First-principles data

compound, space group, case, experiment, method, result
Ti2ZnAl3, R-3m, -, -, HSE, C44 103.0 GPa; Poisson's ratio ν_H in the Hill approximation 0.169; longitudinal wave speed c_L in a polycrystal 7.722 km/s; polycrystalline transverse sound velocity 4.875 km/s; Debye temperature from elastic constants 640.7 K
IrRhCuSi, F-43m, -, -, HSE, C44 98.18 GPa; Poisson's ratio ν_H in the Hill approximation 0.338; longitudinal wave speed c_L in a polycrystal 5.583 km/s; polycrystalline transverse sound velocity 2.764 km/s; Debye temperature from elastic constants 398.0 K
ScCuOTe, P4/nmm, -, -, PET-OMAD-S (machine-learned potential), C44 6.32 GPa; Poisson's ratio ν_H in the Hill approximation 0.399; longitudinal wave speed c_L in a polycrystal 4.219 km/s; polycrystalline transverse sound velocity 1.729 km/s; Debye temperature from elastic constants 228.7 K
NbRu3, P63/mmc, -, -, PET-OMAD-S (machine-learned potential), C44 92.81 GPa; Poisson's ratio ν_H in the Hill approximation 0.370; longitudinal wave speed c_L in a polycrystal 5.650 km/s; polycrystalline transverse sound velocity 2.563 km/s; Debye temperature from elastic constants 354.9 K
Lu4CuIn3, P4/mmm, -, -, PET-OMat-S (machine-learned potential), C44 44.82 GPa; Poisson's ratio ν_H in the Hill approximation 0.275; longitudinal wave speed c_L in a polycrystal 3.317 km/s; polycrystalline transverse sound velocity 1.848 km/s; Debye temperature from elastic constants 213.2 K
Ti4Mn, I4/m, -, -, PET-OMat-S (machine-learned potential), C44 37.76 GPa; Poisson's ratio ν_H in the Hill approximation 0.350; longitudinal wave speed c_L in a polycrystal 5.820 km/s; polycrystalline transverse sound velocity 2.796 km/s; Debye temperature from elastic constants 374.0 K
TaWS2Te2, P-6m2, -, -, HSE06+D3(BJ), C44 28.94 GPa; Poisson's ratio ν_H in the Hill approximation 0.256
La2Zn5Al3, P-4m2, -, -, GGA-PBEsol, C44 55.46 GPa; Poisson's ratio ν_H in the Hill approximation 0.275; longitudinal wave speed c_L in a polycrystal 4.765 km/s; polycrystalline transverse sound velocity 2.655 km/s; Debye temperature from elastic constants 327.6 K
BaNiZnBr6, P312, -, -, HSE, C44 13.31 GPa; maximum local spin moment 1.663 μB; Poisson's ratio ν_H in the Hill approximation 0.337; longitudinal wave speed c_L in a polycrystal 3.183 km/s; polycrystalline transverse sound velocity 1.580 km/s; Debye temperature from elastic constants 168.0 K
GaAl4N2As3, I-4m2, lattice fixed to that of InAl4N2As3, -, r²SCAN, C44 73.30 GPa; Poisson's ratio ν_H in the Hill approximation 0.228; longitudinal wave speed c_L in a polycrystal 6.371 km/s; polycrystalline transverse sound velocity 3.783 km/s; Debye temperature from elastic constants 478.7 K
CoAs2O6, P-31m, -, "ordered moment 2.66 μB (for Co, low-temperature neutron powder diffraction)", r²SCAN, C44 60.32 GPa; maximum local spin moment 2.736 μB; Poisson's ratio ν_H in the Hill approximation 0.288; longitudinal wave speed c_L in a polycrystal 7.109 km/s; polycrystalline transverse sound velocity 3.881 km/s; Debye temperature from elastic constants 600.5 K
CsInCdCl6, P312, lattice fixed to that of CsGaCdCl6, -, PET-OMAD-S (machine-learned potential), C44 8.17 GPa; Poisson's ratio ν_H in the Hill approximation 0.374; longitudinal wave speed c_L in a polycrystal 2.998 km/s; polycrystalline transverse sound velocity 1.346 km/s; Debye temperature from elastic constants 143.6 K